Task: estimate the r²SCAN result for the (100) surface of Er5Mg24 in I-43m (ending in 2 Mg over 2 Er).
Answer: E$_{vac}$ − E$_{F}$ 3.53 eV

Q: What does r²SCAN give for Y$_{7}$Pd$_{2}$Se$_{2}$ in Imm2, no. 44 (remark: metallic, and in good metals electrons carry most of the heat)?
A: The bulk-to-shear modulus ratio is 2.09, the P-wave velocity V$_{P}$ is 4.21 km/s, the transverse elastic wave velocity v$_{t}$ is 2.28 km/s, the Debye-averaged speed of sound is 2.54 km/s, the T$_{D}$ is 256 K and the lower limit of lattice thermal conductivity is 0.56 W/m·K.

Task: estimate the r²SCAN result for Zr$_{8}$Rh$_{3}$Ag in P4/mmm, no. 123.
Answer: bare Drude plasma energy 3.43 eV, lowest bare plasma energy over all polarisations 2.14 eV, lowest plasmon excitation energy 12.73 eV, solar absorptance at zero transmittance 39 %, T$_{lum}$ (film thickness 10 nm) 17 % and hyperbolic spectral bandwidth Δ(ħω) 0.00 eV

Q: What does r²SCAN give for LiInMo$_{3}$O$_{8}$ in P3m1, no. 156?
A: The E$_{hull}$ is 0.0 meV per atom, the cohesive energy is 5.48 eV/atom and the ρ$_{calc}$ is 6.24 g cm⁻³.

Q: What does r2SCAN+U give for Li$_{2}$MnF$_{5}$ in C2/c, no. 15?
A: The one-dimensional rms displacement of Li atoms at 298 K is 0.140 Å, the one-dimensional rms displacement of Mn atoms at 298 K is 0.087 Å and the one-dimensional rms displacement of F atoms at 298 K is 0.114 Å.

As measured, ScGa2 (Imma) has a volume of 18.06 Å³/atom (diffraction).
Task: estimate the BEEF-vdW result for ScGa$_{2}$ in Cmcm, no. 63.
Answer: mean atomic volume 18.8 A^3/atom

Q: What does rVV10 give for Sn$_{4}$Se$_{5}$S$_{3}$ in Pm, no. 6 (remark: doubtful)?
A: The effective mass of electrons is 0.34 mₑ.

Experiment gives MoO3 (orthorhombic MoO3 type, Pnma) a formation enthalpy of -180.3 kcal/mol (298 K).
Q: What does LDA give for MoO$_{3}$ in P6$_{3}$, no. 173 (remark: doubtful: it includes the strain energy of another functional's geometry)?
A: The E$_{f}$ is -2.25 eV/atom.

Q: What does HSE06 give for Pb$_{5}$Se$_{2}$Te$_{3}$(11$\bar{2}$0) surface in R$\bar{3}$m, no. 166 (6.7 Å film)?
A: The computed E$_{g}$^dir is 0.799 eV.

Task: estimate the r2SCAN+rVV10 result for C38H34Br2P2Pd in P-1.
Answer: DOS effective mass m$_{d}$* of the conduction band 7.4 mₑ, electron effective density of states (Nc) at 300 K 5e+20 cm⁻³, energy offset of the second conduction band from the first 0.83 eV, hole effective mass 42 mₑ, density-of-states mass m$_{d}$* for holes 11 mₑ and effective valence band density of states (300 K) 8.7e+20 cm⁻³

Task: estimate the r²SCAN result for Ca$_{4}$MnN$_{4}$ in P$\bar{1}$, no. 2.
Answer: E$_{hull}$ 73 meV per atom, cohesive energy 4.37 eV/atom and ρ$_{calc}$ 3.36 g cm⁻³

Q: What does r²SCAN give for amorphous Fe-B-Ga (35 at.% B and 9 at.% Ga, balance Fe) (remark: a learned potential made the glass)?
A: The volumetric mass density is 7.030 g cm⁻³, the average coordination number is 11.735, the average bond distance is 2.387 Å and the formation energy per atom (E$_{form}$) is -0.009 eV/atom.

Q: What does PBEsol give for the (10-10) surface of SrCu3 in P63/mmc (10.8 Å film)?
A: The E$_{vac}$ − E$_{F}$ is 3.47 eV.

Task: estimate the r²SCAN result for spinel Yb$_{2}$FeS$_{4}$ (at 300 K).
Answer: wavenumber below which modes carry 50% of the heat in a polycrystal with 100 nm grains 54 cm^-1 and wavenumber below which modes carry 90% of the heat in a polycrystal with 100 nm grains 105 cm^-1

Task: estimate the r2SCAN+U+rVV10 result for Fe$_{2}$RhBr$_{8}$ in Cm, no. 8.
Answer: energy separation to the next valence band of the same spin 0.00 eV

Task: estimate the r²SCAN result for Zr$_{2}$TiRh$_{2}$In$_{3}$ in Amm2, no. 38.
Answer: elastic modulus c$_{44}$ 53.9 GPa, elastic modulus c$_{55}$ 64.7 GPa and elastic modulus c$_{66}$ 63.4 GPa

Q: What does r2SCAN with HSE06 band edges give for O-site F (FO) in lithium niobate-type MgTiO$_{3}$ (in the growth that favours it most) (remark: further charges may be stable)?
A: The formation energy for E$_{F}$ in the middle of the band gap is -0.92 eV.

Task: estimate the r2SCAN+U result for Ba$_{2}$FeIrO$_{6}$ in P$\bar{3}$m1, no. 164.
Answer: Fe spin moment magnitude (with SOC) 3.87 Bohr magnetons, Ir spin moment magnitude (with SOC) 0.78 Bohr magnetons and net μ$_{spin}$ (SOC) 0.82 μB per formula unit

Task: estimate the r2SCAN+DMFT at 600 K result for BaLaNb$_{2}$O$_{7}$ in Imma, no. 74 (double counting: following, bands: r2scan, kelvin: 600).
Answer: relative DMFT spectral weight of the magnetic ions at the poorer gap edge (taken as 0 for no gap or a gap set by a wide band) 0.00 %

Q: What does r2SCAN+rVV10 give for BaCa$_{3}$Ni in Pmn2$_{1}$, no. 31?
A: The CIELAB lightness L* is 82, the CIELAB a* is 0.00, the b* value is 3 and the CIELAB chroma is 3.

Task: estimate the r²SCAN result for CaLa$_{4}$Al$_{2}$ in R$\bar{3}$m, no. 166.
Answer: ε$_{2}$^inter(3 eV) 9.6 and ε$_{2}$^inter(5 eV) 5.2

Q: What does DD-RSH-CAM give for Zr-site Al (AlZr) in Hf$_{7}$ZrO$_{16}$ in P$\bar{1}$, no. 2?
A: The trap level E$_{t}$ − E$_{v}$ (+/0) is 1.59 eV, the trap depth E$_{c}$ − E$_{t}$ (+/0) is 5.11 eV, the trap level E$_{t}$ − E$_{v}$ (0/−) is 1.83 eV and the trap depth E$_{c}$ − E$_{t}$ (0/−) is 4.87 eV.

Task: estimate the r2SCAN shifted to the HSE06 gap result for YAg2SbS4 in P2/m.
Answer: computed offset of the absorption onset above the band gap 0.93 eV, absorption threshold for vertical transitions at α = 10 μm⁻¹ 2.19 eV, optical absorption coefficient for vertical transitions at a wavelength of 589 nm 5.5 per μm and ideal solar cell efficiency η (thickness L = 0.5 μm, direct absorption) 10.1 %

Task: estimate the r2SCAN + SOC result for positive charge carriers (holes) in Sr$_{2}$OTe in P4/nmm, no. 129.
Answer: thermoelectric power at 300 K and a carrier density of 1e+18 cm⁻³ 524 μV/K, thermoelectric power at 300 K and a carrier density of 1e+19 cm⁻³ 331 μV/K, thermoelectric power at 300 K and a carrier density of 1e+20 cm⁻³ 166 μV/K and thermoelectric power at 300 K and a carrier density of 1e+21 cm⁻³ 48 μV/K

Q: What does r2SCAN+U shifted to the HSE06 gap give for BaCu$_{4}$VO(PO$_{4}$)$_{4}$ in P42$_{1}$2, no. 90?
A: The n(0) is 1.81, the ε$_{inf}$ is 3.27, the n at 589 nm is 1.86, the Δn (long-wavelength limit) is 0.009, the birefringence at 589 nm is 0.005 and the Abbe no. is 18.

Q: What does r2SCAN+rVV10 give for NaMnUSe$_{4}$ in Imma, no. 74?
A: The plasma frequency is 1.18 eV, the Fermi velocity v$_{F}$ (rms) is 1.84 ×10⁵ m/s, the λ × ρ$_{0}$ is 72.4 ×10⁻¹⁶ Ω m², the lowest free-carrier plasma energy is 0.63 eV, the highest plasma frequency ω$_{p}$ in any direction is 1.42 eV and the resistivity × MFP along the best axis is 40.4 ×10⁻¹⁶ Ω m².

Q: What does optB88-vdW give for Hf$_{5}$Ga$_{3}$ in P6$_{3}$/mcm, no. 193 (-0.8% biaxial strain in the (0001) plane)?
A: The average DOS within approximately ±0.4 eV of the Fermi level is 0.707 states/eV per atom.

Q: What does r²SCAN give for Rh$_{4}$CdZn$_{4}$ in I4mm, no. 107?
A: The ρ$_{calc}$ is 10.29 g cm⁻³, the ΔE vs. competing phases is 41 meV per atom, the cohesive energy is 3.55 eV/atom and the Fermi-level density of states is 0.41 per eV per atom.

Q: What does r2SCAN+rVV10 give for CaLaAsTe in R3m, no. 160?
A: The G is 33.0 GPa, the modulus of elasticity is 81.9 GPa, the Poisson's ratio σ is 0.24, the ρ$_{calc}$ is 5.14 g cm⁻³, the bulk modulus (K) is 52.6 GPa and the universal anisotropy factor A$_{U}$ is 0.54.

Q: What does r²SCAN give for LaAu$_{5}$ in F$\bar{4}$3m, no. 216?
A: The average DOS within approximately ±0.2 eV of the Fermi level is 0.528 states/eV per atom, the Hill-averaged shear modulus G$_{H}$ is 17.35 GPa, the Young's modulus (Voigt–Reuss–Hill average) is 49.68 GPa, the elastic stiffness coefficient c$_{11}$ is 147.4 GPa, the elastic stiffness coefficient c$_{12}$ is 107.4 GPa and the elastic stiffness coefficient c$_{44}$ is 15.76 GPa.

Q: What does r2SCAN with HSE06 band edges give for O-site N (NO) in Bi$_{14}$O$_{16}$(SeO$_{4}$)$_{5}$ in C2, no. 5 (site 4c at 0.19 0.76 0.95)?
A: The number of unpaired electrons (q = +1) is 0.00, the number of unpaired electrons (q = 0) is 1 and the number of unpaired electrons (q = -1) is 0.00.

Task: estimate the r2SCAN+rVV10 result for Ga4AlN5 in P-4m2.
Answer: ρ$_{calc}$ 5.62 g cm⁻³, ΔE vs. competing phases 12 meV per atom and cohesive energy 4.88 eV/atom